Simulation summary

When Ti3O3N2 (Cm) is calculated with DFT (r2SCAN), the frequency of the most intense Raman mode is 201 1/cm, the percentage of the total Raman spectral area in the strongest line is 12, the scattering efficiency per unit path length and solid angle of the strongest Raman peak is 1500 ×10⁻⁹ per cm per sr, the Raman efficiency summed over all modes is 13000 ×10⁻⁹ per cm per sr and the isotropic average of the electronic dielectric tensor is 7.68.

When CaNb2O6 (Pbcn) is calculated with DFT (r2SCAN), the frequency of the most intense Raman mode is 904 1/cm, the percentage of the total Raman spectral area in the strongest line is 25, the scattering efficiency per unit path length and solid angle of the strongest Raman peak is 370 ×10⁻⁹ per cm per sr, the Raman efficiency summed over all modes is 1500 ×10⁻⁹ per cm per sr and the isotropic average of the electronic dielectric tensor is 4.37.

When 4H-AlN is calculated with DFT (r2SCAN), the frequency of the most intense Raman mode is 660 1/cm, the percentage of the total Raman spectral area in the strongest line is 29 and the isotropic average of the electronic dielectric tensor is 4.24. When AlN (zinc blende, F-43m) is measured, the electronic permittivity is 4.2.

We ran DFT (r2SCAN) on α-Y2TiO5 and found that its frequency of the most intense Raman mode is 798 1/cm, its percentage of the total Raman spectral area in the strongest line is 18, its scattering efficiency per unit path length and solid angle of the strongest Raman peak is 160 ×10⁻⁹ per cm per sr, its Raman efficiency summed over all modes is 930 ×10⁻⁹ per cm per sr and its isotropic average of the electronic dielectric tensor is 4.13.

We ran DFT (r2SCAN) on TeO2 (C2) and found that its frequency of the most intense Raman mode is 522 1/cm, its percentage of the total Raman spectral area in the strongest line is 36, its scattering efficiency per unit path length and solid angle of the strongest Raman peak is 700 ×10⁻⁹ per cm per sr, its Raman efficiency summed over all modes is 2000 ×10⁻⁹ per cm per sr and its isotropic average of the electronic dielectric tensor is 4.49. As measured, TeO2 (alpha, tetragonal paratellurite, P41212) has an electronic permittivity of 5.38 (single crystal, along c, 300 K, FT-IR reflectance).

We ran DFT (r2SCAN) on pyrite-type PtP2 (Pa-3) and found that its frequency of the most intense Raman mode is 482 1/cm, its percentage of the total Raman spectral area in the strongest line is 57, its scattering efficiency per unit path length and solid angle of the strongest Raman peak is 12000 ×10⁻⁹ per cm per sr, its Raman efficiency summed over all modes is 22000 ×10⁻⁹ per cm per sr and its isotropic average of the electronic dielectric tensor is 17.18.

When SrCaHf2O6 (Pmc21) is calculated with DFT (r2SCAN), the frequency of the most intense Raman mode is 427 1/cm, the percentage of the total Raman spectral area in the strongest line is 12, the scattering efficiency per unit path length and solid angle of the strongest Raman peak is 18 ×10⁻⁹ per cm per sr, the Raman efficiency summed over all modes is 150 ×10⁻⁹ per cm per sr and the isotropic average of the electronic dielectric tensor is 4.08.

When MgCdS2 (P-4m2) is calculated with DFT (r2SCAN), the frequency of the most intense Raman mode is 71 1/cm, the percentage of the total Raman spectral area in the strongest line is 48, the scattering efficiency per unit path length and solid angle of the strongest Raman peak is 110 ×10⁻⁹ per cm per sr, the Raman efficiency summed over all modes is 230 ×10⁻⁹ per cm per sr and the isotropic average of the electronic dielectric tensor is 4.53.

When ZnSe is calculated with DFT (r2SCAN), the frequency of the most intense Raman mode is 204 1/cm, the percentage of the total Raman spectral area in the strongest line is 100 and the isotropic average of the electronic dielectric tensor is 6.41. Measurements on it find an electronic permittivity of 5.9 (cubic).

We ran r²SCAN+rVV10 and r²SCAN on paralaurionite (Pb(OH)Cl) and found that its frequency of the most intense Raman mode is 109 1/cm, its percentage of the total Raman spectral area in the strongest line is 24, its scattering efficiency per unit path length and solid angle of the strongest Raman peak is 350 ×10⁻⁹ per cm per sr, its Raman efficiency summed over all modes is 1400 ×10⁻⁹ per cm per sr and its isotropic average of the electronic dielectric tensor is 4.32.

When Zn3Se2S (Cc) is calculated with DFT (r2SCAN), the frequency of the most intense Raman mode is 179 1/cm, the percentage of the total Raman spectral area in the strongest line is 38, the scattering efficiency per unit path length and solid angle of the strongest Raman peak is 41 ×10⁻⁹ per cm per sr, the Raman efficiency summed over all modes is 110 ×10⁻⁹ per cm per sr and the isotropic average of the electronic dielectric tensor is 6.08.